PBEsol+DMFT predicts that tetragonal AuIn2Mg2PdZr2 (P-4m2) has a γel of 7.792 mJ/(mol K²).
r²SCAN+U gives orthorhombic CoF3Na (Cmcm) a molar heat capacity at constant volume at 50 K of 18.0 J/(mol K), a molar heat capacity at constant volume at 100 K of 54.0 J/(mol K), a molar heat capacity at constant volume at 200 K of 94.5 J/(mol K), a molar heat capacity at constant volume at 298 K of 109.0 J/(mol K), a molar heat capacity at constant volume at 600 K of 120.5 J/(mol K) and a molar heat capacity at constant volume at 1000 K of 123.0 J/(mol K).
r²SCAN predicts that Mg4Zn3 (R-3) has a hull distance of 54 meV per atom, an E_coh of 1.66 eV/atom, a density of states at the Fermi energy of 0.28 per eV per atom, a γ_band of 4.69 mJ/(mol K²) and a mass density of 3.86 g cm⁻³.
PBEsol+DMFT gives cubic Co4MoPt (F-43m) ((001)-plane biaxial strain: +3%, cell clamped out of plane) a γel of 59.574 mJ/(mol K²).
r²SCAN gives monoclinic CPt2Zr6 (P21/c) a hull distance of 60 meV per atom, an E_coh of 6.65 eV/atom, a density of states at the Fermi energy of 0.62 per eV per atom, a γ_band of 13.23 mJ/(mol K²), a mass density of 8.75 g cm⁻³ and an energy of formation including the spin-orbit interaction of -0.750 eV/atom.
r²SCAN predicts that orthorhombic GaRu2Y2 (Immm) has a hull distance of 8 meV per atom, an E_coh of 5.23 eV/atom, a density of states at the Fermi energy of 0.71 per eV per atom, a γ_band of 8.35 mJ/(mol K²) and a mass density of 7.47 g cm⁻³.
PBEsol+DMFT predicts that cubic BiK2O6Ru (Fm-3m) has a γel of 62.45 mJ/(mol K²).
PBEsol+DMFT gives tetragonal AlCo8 (I4/mmm) a γel of 113.58 mJ/(mol K²).
PBEsol+DMFT predicts that rhombohedral Cr3Nb2Ru (R-3m) has a γel of 32.382 mJ/(mol K²).
r²SCAN gives Fe81Co5B14 amorphous alloy (remark: a learned potential made the glass) a vibrational entropy S_vib at 300 K of 3.14 k_B per atom and a zero-point vibrational energy (ZPVE) of 45.6 meV per atom.
r²SCAN+rVV10 gives amorphous Ti66Hf19Y15 oxide (remark: a learned potential made the glass) a vibrational entropy S_vib at 300 K of 2.19 k_B per atom and a zero-point vibrational energy (ZPVE) of 71.9 meV per atom.
r²SCAN predicts that tetragonal As2LaO2YZn2 (P4mm) has a molar heat capacity at constant volume at 50 K of 53.6 J/(mol K), a molar heat capacity at constant volume at 100 K of 112.8 J/(mol K), a molar heat capacity at constant volume at 200 K of 162.4 J/(mol K), a molar heat capacity at constant volume at 298 K of 180.0 J/(mol K), a molar heat capacity at constant volume at 600 K of 194.4 J/(mol K) and a molar heat capacity at constant volume at 1000 K of 197.6 J/(mol K).
r²SCAN predicts that DyRu3B2 (P6/mmm) has a hull distance of 0.0 meV per atom, a density of states at the Fermi energy of 0.59 per eV per atom, a γ_band of 8.40 mJ/(mol K²) and a mass density of 10.36 g cm⁻³.
PBEsol+DMFT gives tetragonal AlCoPt4Ru2 (P4/mmm) (lattice fixed to that of Ru2CoPt4Cu) a γel of 48.480 mJ/(mol K²).
PBEsol+DMFT gives hexagonal Al2HfPd4Ti (P-6m2) a γel of 18.432 mJ/(mol K²).
r²SCAN+rVV10 gives Al2GeBr8 (C2/m) a S_vib at 50 K of 111 J/(mol K), a S_vib at 100 K of 229 J/(mol K), a S_vib at 200 K of 383 J/(mol K), a S_vib at 298 K of 482 J/(mol K), a S_vib at 600 K of 668 J/(mol K) and a S_vib at 1000 K of 806 J/(mol K).
r²SCAN predicts that tetragonal B4Co4Er (P42/nmc) has a hull distance of 0.0 meV per atom, a density of states at the Fermi energy of 0.34 per eV per atom, a γ_band of 7.29 mJ/(mol K²), a mass density of 8.68 g cm⁻³ and a net magnetic moment excluding 4f moments of 0.00 μB per formula unit.
r²SCAN gives LaNiC2 (Amm2) a superconducting energy gap of 1.6 meV, a spread in the pairing gap Δ of 47 %, a λL of 83 nm, a ξ of 24 nm, a γ (with electron-phonon mass enhancement) of 8.5 mJ/(K² mol of formula units) and a total DOS at the Fermi level (both spins) of 0.51 per eV per atom. Measurements on it find a Sommerfeld coefficient of 7.72 mJ/(mol K²) (from 3.5 to 20 K, from the heat capacity, on a polycrystal).
r²SCAN gives monoclinic Ga2Pt3Sn (P21/m) a hull distance of 84 meV per atom, an E_coh of 4.92 eV/atom, a density of states at the Fermi energy of 0.27 per eV per atom, a γ_band of 3.78 mJ/(mol K²), a mass density of 12.88 g cm⁻³ and an energy of formation including the spin-orbit interaction of -0.555 eV/atom.
PBEsol predicts that In4PAs2Sb (P-4m2) has a lowest zone-center optical phonon frequency (negative if imaginary) of 34.99 1/cm, an average linear thermal expansion coefficient at 300 K of 5.135 10⁻⁶/K, a heat-capacity-weighted average of the mode Grüneisen parameters at 300 K of 0.614, an isobaric heat capacity at 300 K of 189.76 J/(mol K) and a standard entropy at 298.15 K of 311.36 J/(mol K).
r²SCAN gives monoclinic Au2RhSr5 (C2/c) a hull distance of 30 meV per atom, an E_coh of 3.14 eV/atom, a density of states at the Fermi energy of 0.57 per eV per atom, a γ_band of 10.72 mJ/(mol K²), a mass density of 5.70 g cm⁻³ and an energy of formation including the spin-orbit interaction of -0.477 eV/atom.
r²SCAN gives trigonal BaCaGa4O8 (P-31m) a S_vib at 50 K of 29 J/(mol K), a S_vib at 100 K of 92 J/(mol K), a S_vib at 200 K of 214 J/(mol K), a S_vib at 298 K of 312 J/(mol K), a S_vib at 600 K of 522 J/(mol K) and a S_vib at 1000 K of 693 J/(mol K).
PBEsol+DMFT predicts that tetragonal Au2CoMg3 (P4/mmm) has a γel of 8.790 mJ/(mol K²).
PBEsol+DMFT predicts that monoclinic PtS7SnTeV2 (Cm) has a γel of 56.76 mJ/(mol K²).